First-principles data

With r²SCAN, we obtain for Ba2S3Zn (space group C2/m) a volume of 27.6 Å³ per atom. In experiments on Ba2S3Zn (Pnma), the volume is 26.74 Å³/atom (diffraction).
With r²SCAN, we obtain for Au5InY2 (space group R-3m) a volume of 20.5 Å³ per atom.
Calculations on Al2Ti (space group P-3m1) with MACE-MPA-0 (machine-learned potential) yield a volume of 16.2 Å³ per atom. As measured, Al2Ti (Cmmm) has a volume of 16.09 Å³/atom (diffraction).
With r2SCAN+D4, we obtain for As2O3 (space group P4_122) a volume of 13.8 Å³ per atom. Experiment gives As2O3 (P21/c) a volume of 16.25 Å³/atom (100 K, diffraction).
With GGA-PBEsol, we obtain for rock-salt FLi (at 10 GPa) a volume of 7.2 Å³ per atom. When FLi (Fm-3m) at ambient pressure is measured, the volume is 8.17 Å³/atom (diffraction).
Calculations on Cl3CsSc (space group Pm-3m) with SCAN yield a volume of 27.0 Å³ per atom. In the lab, Cl3CsSc (P63/mmc) shows a volume of 28.28 Å³/atom (diffraction).
Calculations on Br3GeK (space group Imma) with r2SCAN+rVV10 yield a volume of 31.3 Å³ per atom.
Calculations on N2SiZn (space group R3m) (+0.75% biaxial strain in the (0001) plane) with SevenNet-l3i5+D3(BJ) (machine-learned potential) yield a volume of 10.6 Å³ per atom.
With r²SCAN, we obtain for Mg2Zn (space group Fm-3m) a volume of 22.0 Å³ per atom.
With MS2, we obtain for AuBe (space group Pm-3m) a volume of 12.5 Å³ per atom. When AuBe (P213) is measured, the volume is 12.71 Å³/atom (diffraction).
Calculations on Ba2NbN3 (space group Cmc21) with r2SCAN+rVV10 yield a volume of 17.8 Å³ per atom.
Calculations on Cl6FeNiRb (space group P312) with r²SCAN yield a volume of 27.6 Å³ per atom.
Calculations on MnAsO4 (space group P21/c) with r²SCAN yield a volume of 9.8 Å³ per atom.
With r²SCAN, we obtain for GaHKSb (space group P3m1) a volume of 24.6 Å³ per atom.
Calculations on NaNbO3 (space group R32) with r²SCAN yield a volume of 12.6 Å³ per atom. Experiment gives NaNbO3 (Pbcm) a volume of 11.92 Å³/atom (diffraction).
Calculations on defect chalcopyrite Ga2Te4Zn with GGA-PBEsol yield a volume of 29.6 Å³ per atom.